We ran r2SCAN+rVV10 on Ba1 Mn2 O1 Te2 (space group Imm2, #44) and found that its bulk modulus is 45 GPa.

When Co1 N3 Sr3 (space group P63/m, #176) is calculated with r2SCAN+U and HSE06, the electronic permittivity is 6.25, the ionic permittivity is 7.56, the refractive index is 2.50, the birefringence is 0.529, the reflectance below the gap is 0.184 and the electronic polarisability is 20.2 Å³ per formula unit.

We ran r2SCAN+rVV10 on LaAgSe2 (space group R-3m) and found that its electron density of states mass is 2.5 m_e, its effective density of conduction states at 300 K is 9.8e+19 per cm³, its distance to the next conduction band is 0.63 eV, its hole mass is 0.59 m_e, its hole density of states mass is 4.2 m_e and its effective density of valence states at 300 K is 2.2e+20 per cm³.

When a strontium dopant on an indium site (Sr_In) in beta-InSe (space group P63/mmc, #194) (1 in 16) is calculated with LDA (remark: doubtful: it includes the strain energy of another functional's geometry), the substitution energy is -0.50 eV.

We ran HSE on a vacancy–gallium defect pair (V_Al–Ga_Al) in wurtzite AlN (remark: Ga_Al–v_Al can rearrange into a lower defect; v_Al can rearrange into a lower defect) and found that its binding energy (positive if they attract) (Fermi level at the valence band's top) is 0.01 eV, its binding energy (positive if they attract) (Fermi level at mid-gap) is 0.02 eV, its binding energy (positive if they attract) (Fermi level at the conduction band's bottom) is 0.00 eV and its binding energy (positive if they attract) (between neutral defects) is 0.01 eV.

When O1 Pb1 (space group P4/nmm, #129) is calculated with HSE06+D3, the volume is 19.1 Å³/atom. In experiments on it, the volume is 19.65 Å³/atom (30 K, diffraction).

When CaFe3Ti4O12 (space group Im-3) is calculated with r2SCAN+U, the net moment is 0.60 μB/atom.

When Li2 Np1 Pb3 Se6 (space group C2/m, #12) is calculated with r2SCAN+rVV10, the electron density of states mass is 7.7 m_e, the effective density of conduction states at 300 K is 5.4e+20 per cm³, the distance to the next conduction band of its spin is 0.00 eV, the hole mass is 0.63 m_e, the hole density of states mass is 0.83 m_e and the effective density of valence states at 300 K is 1.9e+19 per cm³.

When a sodium-on-tin antisite defect (Na_Sn) in K3 Na2 P3 Sn1 (space group Cmce, #64) is calculated with r2SCAN+rVV10 with HSE06 band edges (remark: further charges may be stable), the zero phonon line (electron capture at charge 0) is 1.40 eV, the relaxation energy (electron capture at charge 0) is 0.17 eV, the emission peak if radiative (electron capture at charge 0) is 1.23 eV and the emission width at 300 K (electron capture at charge 0) is 0.22 eV.

When N3 Nb2 Ta1 (space group R32, #155) is calculated with GGA-PBEsol, the lattice constant a is 5.077 Å, the lattice constant c is 8.585 Å, the density is 10.63 g/cm³ and the mean distance to the nearest neighbour is 2.212 Å.

We ran r2SCAN+rVV10 on Cu1 Ga1 Se1 Te1 (space group I212121, #24) (at 600 K) and found that its cubic forces at classical thermal displacements percent of harmonic is 30, its four phonon percent of heat carrying phonons scattering is 24 and its tunnelling percent of conductivity is 4.

When a fluorine dopant on an oxygen site (F_O) in Ba1 O17 Si5 Y4 (space group P21/m, #11) (site 4f at 0.36 0.67 0.7) is calculated with HSE, the transition level above valence band (+1/-1) is 4.98 eV and the transition level below conduction band (+1/-1) is 1.67 eV.

We ran r2SCAN with HSE06 band edges on a silicon dopant on an aluminum site (Si_Al) in Al1 O4 V1 (space group C2/m, #12) (remark: further charges may be stable) and found that its emission width at 300 K (hole capture at charge 0) is 0.62 eV.

We ran r²SCAN on Al1 B3 Ni6 (space group Cmc21, #36) and found that its states at the Fermi level is 0.41 per eV per atom.

We ran HSE06 + spin-orbit coupling on Cu1 Nb3 O8 (space group P21/c, #14) and found that its undoped Seebeck coefficient (900 K) is -458 μV/K.

When La3 Y1 (space group R-3m, #166) is calculated with r²SCAN, the energy of formation is 0.00 eV/atom.